First-principles data

Co-Ga compound CoGa2 (P4/mmm, tetragonal); DFT-PBEsol; volume: 14.5 Å³/atom
tin fluoride SnF4 (I-43m, cubic), at 6 GPa; PBEsol+D3(BJ); volume: 11.4 Å³/atom; vs measured: SnF4 (I4/mmm) at ambient pressure: volume 13.01 Å³/atom (diffraction)
TaMo2N3 (R32); PET-OMat-S (machine-learned potential); volume: 10.4 Å³/atom
Ba4OF6 (P42/nmc); DFT-r2SCAN; volume: 21.5 Å³/atom
yttrium scandium aluminum nitride Y3Sc2Al2N7 (R-3m, rhombohedral); DFT-PBEsol; volume: 11.7 Å³/atom
Au-Ag-Zn compound Au2AgZn (P4/mmm, tetragonal); DFT-PBEsol; volume: 16.0 Å³/atom
Zr-Ti-Ta-Mo compound ZrTiTa4Mo6 (C2/m, monoclinic), at 7.5 GPa; EAM (force field); volume: 16.4 Å³/atom
CuAu-ordered CuInS2 (P-4m2), +2% biaxial strain in the (100) plane; TPSSh; volume: 22.1 Å³/atom; vs measured: unstrained CuInS2 (I-42d): volume 21.22 Å³/atom (diffraction)
NbRuO4 (Cmmm), 1 + 1 superlattice; MACE-MPA-0 (machine-learned potential); volume: 11.7 Å³/atom
SeO2 (Aea2, orthorhombic); DFT (LDA); volume: 12.6 Å³/atom; vs measured: SeO2 (P42/mbc): volume 14.65 Å³/atom (173 K, diffraction)
iridium lithium zinc germanide Ir8Li3ZnGe4 (I4/mmm, tetragonal); DFT-HSE06; volume: 13.1 Å³/atom
Hf4N3 (C2/m); HISS; volume: 13.1 Å³/atom